CsTm₂Cu₃Se₅ [No. 63]; DFT (r2SCAN); band centre from the valence band top (filled shells, Se 4p) -3.22 eV
BiInO₃ (bismuth indate) [No. 161], temperature: 300; DFT (r2SCAN); lattice thermal conductivity in its best direction at 300 K by the Boltzmann equation in r2SCAN 4.09 W/(m K); mean lattice thermal conductivity with one isotope of each element at 300 K by the Boltzmann equation in r2SCAN 3.97 W/(m K); share of the heat-carrying phonons' scattering that is by four-phonon collisions at 300 K by the Boltzmann equation in r2SCAN 11.4 %; free path beyond which half of the heat is carried at 300 K by the Boltzmann equation in r2SCAN 37.6 nm; lattice thermal conductivity along a at 300 K by the Boltzmann equation in r2SCAN 3.91 W/(m K); lattice thermal conductivity along b at 300 K by the Boltzmann equation in r2SCAN 3.91 W/(m K)
K2NaAg3C6 [C2/m]; DFT (r2SCAN); volume 22.2 Å³/atom
Ba₃Sn₂S₇ [No. 139]; DFT (PBEsol); volume 26.0 Å³/atom; vs measured: Ba3Sn2S7 (P21/c): volume 28.70 Å³/atom (diffraction)
CaAg₂In₄ [No. 62]; DFT (r2SCAN); states at the Fermi level per eV per atom of its element (Ca 3d) 0.29; states at the Fermi level per eV per atom of its element (Ag 4d) 0.047; states at the Fermi level per eV per atom of its element (In 5s) 0.079; states at the Fermi level per eV per atom of its element (In 5p) 0.32
Ca₆MnO₈ [No. 225]; r2SCAN+U; rms displacement along one axis at 298 K (Ca) 0.072 Å; rms displacement along one axis at 298 K (Mn) 0.056 Å; rms displacement along one axis at 298 K (O) 0.073 Å
Sm3WO6(BO3) [P63]; DFT (r2SCAN) (remark: signs depend on the cell's orientation); Pockels coefficient (r33) 1.96 pm/V; Pockels coefficient (r41) -0.10 pm/V; Pockels coefficient (r51) -0.07 pm/V; Pockels coefficient (r13) 0.03 pm/V
CaC₄O₄ (calcium squarate) [No. 141]; DFT (r2SCAN); hole mass (in the ab plane) 4.2 m_e; hole mass (along c) 4.0 m_e
NH4TlBr3 [P1]; r2SCAN+rVV10; mean Bader basin volume (Tl) 28.1 Å³; mean Bader basin volume (N) 16.0 Å³; mean Bader basin volume (H) 3.2 Å³; mean Bader basin volume (Br) 38.7 Å³
La₂PdSi₃ [No. 69], neutral V_La center (next to 4 Pd and 8 Si), 24-atom simulation cell, with respect to the elemental phases; hybrid DFT (HSE06) (remark: doubtful: it includes the strain energy of another functional's geometry); formation energy 4.33 eV
Ba₂CaPbF₈ [No. 139]; DFT (r2SCAN); electron mass (in the ab plane) 1.1 m_e; electron mass (along c) 0.83 m_e
Ca₂RuCu₃Ge₄ [No. 115]; DFT (r2SCAN); colour CIELAB (L*) 81; colour CIELAB (a*) -1; colour CIELAB (b*) 12; colour CIELAB (C*) 12
PuCo2Si2 [Fmmm], neutral Co-on-Pu antisite, 30-atom cell; DFT (PBEsol); mean outward shift of the defect site's first shell of neighbours -0.009 Å; largest shift of a host atom 0.032 Å
LiSb₃O₄Br₂ [No. 38], at the lattice parameters of LiSb₃O₄Cl₂; B1WC; calculated smallest direct gap 3.575 eV
arsenopyrite-type RuSbTe [P21/c], (010) surface; DFT (r2SCAN); surface energy 1.01 J/m2
CaZn₂As₂(10-11) (P-3m1)/MnF₂(100) (P4₂/mnm) stack; r2SCAN+rVV10 with HSE06 band edges; valence offset (film less substrate) 2.76 eV; conduction offset (film less substrate) -0.84 eV